We ran r²SCAN+rVV10 on C4H6FO6Tb in C2/m, #12 (remark: 4f levels left out) and found that its calculated Eg (direct) is 5.40 eV.
We ran r²SCAN on intermetallic Mg2Ni in Fddd, #70 and found that its Ni 3d partial density of states at the Fermi level per eV per Ni atom is 0.43.
When MnGa2O4 in Fd-3m is calculated with HSE06, the calculated Eg (direct) is 3.20 eV and the calculated fundamental gap including spin–orbit effects is 3.20 eV.
When a substitutional carbon impurity at the antimony site (C_{Sb}) in AlSbTeZn in R3m, #160 is calculated with DD-RSH-CAM, the (−/0) acceptor level above the valence band is 0.05 eV and the (−/0) acceptor level below the conduction band is 2.23 eV.
When ordered TlBr0.4Cl0.6 in C2/m, #12 is calculated with r²SCAN+rVV10, the principal component of the electric field gradient at the bromine site is -2.15 ×10²¹ V/m², the (Vxx − Vyy)/Vzz at the Br site is 0.32, the magnitude of the Br quadrupole coupling constant is 16.0 MHz and the highest nuclear quadrupole resonance frequency of bromine is 8.16 MHz.
We ran vdW-DF-cx on CdCl2-type NiCl2 in R-3m and found that its V/N is 19 Å3/atom. As measured, it has a volume of 20.31 Å³/atom (diffraction).
We ran r²SCAN on K2Ac2Ti3O10 (potassium actinium titanium oxide) in I4/mmm, #139 and found that its n-type DOS effective mass is 1.2 mₑ, its conduction band effective density of states Nc at room temperature is 3.3e+19 per cm³, its energy distance from the lowest conduction band to the next is 0.57 eV, its effective mass of a hole (m*h) is 2.7 mₑ, its density-of-states mass md* for holes is 7.3 mₑ and its effective density of states at the valence band edge at room temperature is 4.9e+20 per cm³.
When C12H12N4NiO4 in Fddd, #70 is calculated with HSE06, the calculated Eg (direct) is 3.66 eV.
We ran r²SCAN on Na5RhO4 in C2/m and found that its mean atomic spin moment of rhodium including its induced spin density is 2 Bohr magnetons.
We ran r²SCAN+U+rVV10 on RbTiI3 in C2/m and found that its electron effective mass is 33.00 mₑ.
We ran r²SCAN on Fe2O3 in Ia-3 and found that its crystal density is 5.15 g/cm^3, its energy relative to competing phases is 61 meV per atom and its E_coh is 5.20 eV atom⁻¹. Experimentally, Fe2O3 (R-3c) has a cohesive energy of 2404.3 kJ/mol (298 K). Experimentally, Fe2O3 (haematite, R-3c) has a density of 5.3 g/cm³ (specific gravity).
When wurtzite-stannite Cu2MgS4Si is calculated with rev-vdW-DF2, the lattice parameter along the a axis is 7.566 Å, the b lattice parameter is 6.420 Å and the lattice parameter c is 6.195 Å. Measurements on Cu2MgS4Si (Pmn21) find a = 7.563, b = 6.448, c = 6.179 Å (single crystal, single-crystal X-ray diffraction, on the paper's own axes).